At the r2SCAN level, OsGaO4 (I4_1md, No. 109) shows an atomic volume of 10.5 Å³ per atom.

At the SevenNet-0 (machine-learned potential) level, Fe5Co2Pd (I-4m2) (+1.5% biaxial strain in the (001) plane) (remark: doubtful: it relaxed to a cell whose proportions differ from the given one's by over 8%) shows an atomic volume of 12.0 Å³ per atom.

At the MACE-MPA-0 (machine-learned potential) level, CuPt6Cr (P4/mmm, No. 123) (P4/mmm order with 33% unlike pairs) shows an atomic volume of 14.9 Å³ per atom.

At the SG4 level, PdIr5 (Pm, No. 6) (at 4 GPa) shows an atomic volume of 14.0 Å³ per atom.

At the r2SCAN+rVV10 level, Sc3LaTe6 (P2_1/m, No. 11) shows an atomic volume of 30.0 Å³ per atom.

At the r2SCAN+U level, MnMgP4O12 (C2/c, No. 15) shows an atomic volume of 12.3 Å³ per atom.

At the r2SCAN level, Mo2Zr (P6_3/mmc, No. 194) shows an atomic volume of 18.3 Å³ per atom. When Mo2Zr (Fd-3m) is measured, the volume is 18.20 Å³/atom (diffraction).

According to revPBE+D3, AgCs2SbCl6 double perovskite has an atomic volume of 31.2 Å³ per atom. In experiments on it, the volume is 30.32 Å³/atom (213 K, diffraction).

At the revTPSS level, Mn2BiO5 (Pbam, No. 55) shows an atomic volume of 11.5 Å³ per atom. Measurements on it find a volume of 11.59 Å³/atom (diffraction).

At the rev-vdW-DF2 level, β-InSe (at 1 GPa) shows an atomic volume of 29.0 Å³ per atom.

According to AM05+U, VLaO4 (I4_1/a, No. 88) has an atomic volume of 13.4 Å³ per atom. When VLaO4 (P21/c) is measured, the volume is 13.90 Å³/atom (293 K, diffraction).

At the HSE06 level, ordered Ta0.75Nb0.25W0.5Mo0.5 (I4mm, No. 107) shows an atomic volume of 16.6 Å³ per atom.

At the r2SCAN+rVV10 level, La5SbSe4 (I4/mmm, No. 139) shows an atomic volume of 29.5 Å³ per atom.

According to r2SCAN, AgGaSi3H2Br3 (P-1) has an atomic volume of 22.8 Å³ per atom.

According to r2SCAN, In2SSe2 (C2/m, No. 12) has an atomic volume of 25.6 Å³ per atom.

According to r2SCAN, AlAgZr (Cmcm, No. 63) has an atomic volume of 18.4 Å³ per atom.

At the r2SCAN level, CuSnAs2 (I-42d) shows an atomic volume of 23.8 Å³ per atom.

At the r2SCAN level, MgPdF6 (R-3, No. 148) shows an atomic volume of 12.0 Å³ per atom. As measured, it has a volume of 12.06 Å³/atom (diffraction).

According to r2SCAN, AcZrAsO2 (Cmcm) has an atomic volume of 18.3 Å³ per atom.

According to r2SCAN+rVV10, Bi3CeNa3Se8 (R-3m, No. 166) has an atomic volume of 28.0 Å³ per atom.

According to HSE06, InAl3N3As (Pm) (at 8 GPa) has an atomic volume of 13.3 Å³ per atom.

At the PBEsol level, Pt3Pd3Ta2Mg4 (P4/mmm, No. 123) (1 + 1 superlattice) shows an atomic volume of 15.6 Å³ per atom.

At the PET-MAD-S 1.6 (machine-learned potential) level, Sc2S3 (C2/m, No. 12) shows an atomic volume of 21.3 Å³ per atom.

At the HSE06+D3 level, Ga34Ge3S35 (Cm) shows an atomic volume of 21.1 Å³ per atom.

At the HSE06 level, Pb2CdHgS3Se (R3m) (2 + 2 superlattice) shows an atomic volume of 24.1 Å³ per atom.

According to r2SCAN, Zn2MgO3 (Imm2, No. 44) has an atomic volume of 11.8 Å³ per atom.

At the r2SCAN level, YScC (P2/m) (+1.6% uniaxial strain along [010]) shows an atomic volume of 20.6 Å³ per atom.

At the r2SCAN level, Cu4NiZr3 (P4/mmm, No. 123) shows an atomic volume of 15.6 Å³ per atom.

According to PET-MAD-S 1.6 (machine-learned potential), RaLi2SiS4 (I-42m, No. 121) has an atomic volume of 23.4 Å³ per atom.

According to BEEF-vdW, D03 AlFe3 has an atomic volume of 12.1 Å³ per atom.

According to r2SCAN, ordered RbIBr1.5Cl0.5 (R3m, No. 160) has an atomic volume of 37.2 Å³ per atom.

At the PET-MAD-S 1.6 (machine-learned potential) level, ZnNaSb (P-6m2, No. 187) shows an atomic volume of 27.1 Å³ per atom. As measured, ZnNaSb (P4/nmm) has a volume of 24.61 Å³/atom (diffraction).